TbPO4 (I41/amd): calculated and measured properties

Lattice constant a
- calculated, vdW-DF3-opt2: 6.923 Å
- calculated, BEEF-vdW: 7.012 Å
- calculated, PBE: 7.005 Å
- calculated, AM05: 6.936 Å
- calculated, HSE06: 6.943 Å
- calculated, r2SCAN: 6.923 Å
- calculated, B3LYP: 6.987 Å
- calculated, revPBE+D3: 6.94 Å
- calculated, r²SCANh: 6.912 Å
- calculated, revTPSS: 6.953 Å
- calculated, PBE0: 6.941 Å
- calculated, LDA: 6.837 Å
- calculated, rev-vdW-DF2: 6.934 Å
- calculated, PBEsol: 6.917 Å
- lab: 6.941 Å (diffraction)

Heat capacity at 300 K
- calculated, PBEsol, quasi-harmonic to first order, at constant pressure: 101.4 J/(K mol TbPO4)
- lab: 105.3 J/(mol K) (heat capacity, 298.15 K, fit to adiabatic calorimetry)

Static dielectric constant
- calculated, r²SCAN+rVV10: 8.29
- calculated, PBE+D3: 9.01
- calculated, PBEsol: 8.87
- calculated, revPBE: 9.83
- calculated, r²SCAN0: 7.93
- calculated, PBE: 9.35
- calculated, r²SCAN+D3: 8.32
- calculated, revPBE+D3: 9.11
- calculated, r2SCAN: 8.43
- calculated, LDA: 8.47
- calculated, HSE06: 8.48
- calculated, RPBE: 10
- calculated, r²SCANh: 8.21
- calculated, PBE0: 8.42
- lab: 8.5 (ceramic, microwave frequency)

Formation energy
- calculated, r²SCANh: -3.344 eV/atom
- calculated, PBEsol: -3.123 eV/atom
- calculated, PBE+D3: -3.088 eV/atom
- calculated, HSE06: -3.185 eV/atom
- calculated, PBE0: -3.206 eV/atom
- calculated, LDA: -3.409 eV/atom
- calculated, revPBE+D3: -2.994 eV/atom
- calculated, rev-vdW-DF2: -3.173 eV/atom
- calculated, MS2: -3.117 eV/atom
- calculated, optB88-vdW: -3.239 eV/atom
- calculated, PBE: -3.014 eV/atom
- calculated, r2SCAN: -3.314 eV/atom
- calculated, vdW-DF3-opt2: -3.209 eV/atom
- calculated, r²SCAN0: -3.389 eV/atom
- lab: -1969 kJ/mol, or -3.401 eV/atom (formation enthalpy, powder, 298.15 K, oxide-melt solution calorimetry)

Lattice constant c
- calculated, LDA: 5.98 Å
- calculated, PBEsol: 6.023 Å
- calculated, LAK: 6.082 Å
- calculated, r2SCAN: 6.042 Å
- calculated, HSE06: 6.032 Å
- calculated, optB86b-vdW: 6.066 Å
- calculated, vdW-DF-cx: 6.047 Å
- calculated, PBE: 6.081 Å
- calculated, RPBE: 6.113 Å
- calculated, revTPSS: 6.043 Å
- calculated, r²SCAN+rVV10: 6.036 Å
- calculated, B3LYP: 6.09 Å
- calculated, revPBE: 6.104 Å
- calculated, PBE0: 6.033 Å
- lab: 6.07 Å (zircon)
- lab: 6.068 Å (tetragonal)
- lab: 6.064 Å (diffraction)

Highest zone-center phonon (calculated without LO-TO splitting)
- calculated, r²SCAN, harmonic: 1056 cm⁻¹
- calculated, RPBE: 988 cm⁻¹
- calculated, r2SCAN: 1055 cm⁻¹
- calculated, AM05: 1037 cm⁻¹
- calculated, PBE0: 1071 cm⁻¹
- calculated, PBEsol: 1035 cm⁻¹
- calculated, revPBE+D3: 1025 cm⁻¹
- calculated, LDA: 1062 cm⁻¹
- calculated, PBE: 1008 cm⁻¹
- calculated, B3LYP: 1043 cm⁻¹
- calculated, HSEsol: 1088 cm⁻¹
- calculated, MS2: 1048 cm⁻¹
- calculated, HSE06: 1071 cm⁻¹
- calculated, BLYP: 984 cm⁻¹
- lab: 1049 cm⁻¹ (zircon, single crystal, 298 K, highest Raman-active mode, B1g internal; 11 of 12 expected Raman modes observed, polarized Raman)
- lab: 1048 cm⁻¹ (295 K, micro-Raman)